* half-Heusler SnCoV (F$\bar{4}$3m): PET-OMat-S (machine-learned potential) bulk modulus 138 GPa
* SnGd$_3$C (Pm$\bar{3}$m): DFT (r2SCAN) bulk modulus 81 GPa
* Nb$_2$TaTiC$_4$ (P4/mmm): DFT (r2SCAN) bulk modulus 309 GPa
* Ir$_4$Ni (I4/m): DFT (r2SCAN) bulk modulus 338 GPa
* CsTl$_3$CO$_3$Cl$_2$ (Pm): r²SCAN+rVV10 bulk modulus 20 GPa
* WC-type TaN, no spin: DFT (r2SCAN) bulk modulus 361 GPa; vs measured: TaN (P-6m2): bulk modulus = 369 GPa (powder, synchrotron XRD in a diamond anvil cell to 41 GPa)
* Mg5InGa (C2/m): DFT (r2SCAN) bulk modulus 47 GPa
* OsTa$_2$B$_2$ (P4/mbm): DFT (r2SCAN) bulk modulus 320 GPa
* ScKO$_2$ (R$\bar{3}$m): DFT (PBEsol) bulk modulus 107 GPa
* AlCl3 (R-3c): PET-OMAD-S (machine-learned potential) bulk modulus 41 GPa
* LiHoC$_2$N$_4$ (C2/m): r²SCAN+rVV10 bulk modulus 65 GPa
* MgCu2 (Fd-3m): DFT (PBEsol) bulk modulus 105 GPa; vs measured: bulk modulus = 87.99 GPa (298 K, adiabatic)
* AlH$_3$ (R$\bar{3}$c): DFT (PBEsol) bulk modulus 37 GPa; vs measured: bulk modulus = 47.9 GPa (298 K, DAC XRD compression)
* CuO (P6$_3$mc): DFT (PBEsol) bulk modulus 151 GPa
* NbTaSi (P3m1): DFT (PBEsol) bulk modulus 171 GPa
* δ-HAlO$_2$ (Pmn2$_1$), +3% biaxial strain in the (001) plane: DFT (PBEsol) bulk modulus 144 GPa; vs measured: unstrained HAlO2 (Pmn21): bulk modulus = 162.9 GPa (single crystal, Brillouin scattering)
* tetragonal SiS$_2$ (I$\bar{4}$2d), -4.5% biaxial strain in the (001) plane: DFT (PBEsol) bulk modulus 31 GPa
* CuTlO (I$\bar{4}$): r²SCAN+rVV10 bulk modulus 35 GPa
* TcRuRhO$_6$ (P4$_2$nm): DFT (r2SCAN) bulk modulus 262 GPa
* Cd$_3$CaO$_4$ (Pm$\bar{3}$m): DFT (PBEsol) bulk modulus 137 GPa
* WTa$_2$LuB$_8$ (P6/mmm): DFT (r2SCAN) bulk modulus 280 GPa
* PbIrLi (Pnma): DFT (r2SCAN) bulk modulus 55 GPa
* Sn$_2$Rb$_2$O$_3$ (R$\bar{3}$m): DFT (r2SCAN) bulk modulus 30 GPa
* K2Al2As2O7 (R-3m): r²SCAN+rVV10 bulk modulus 60 GPa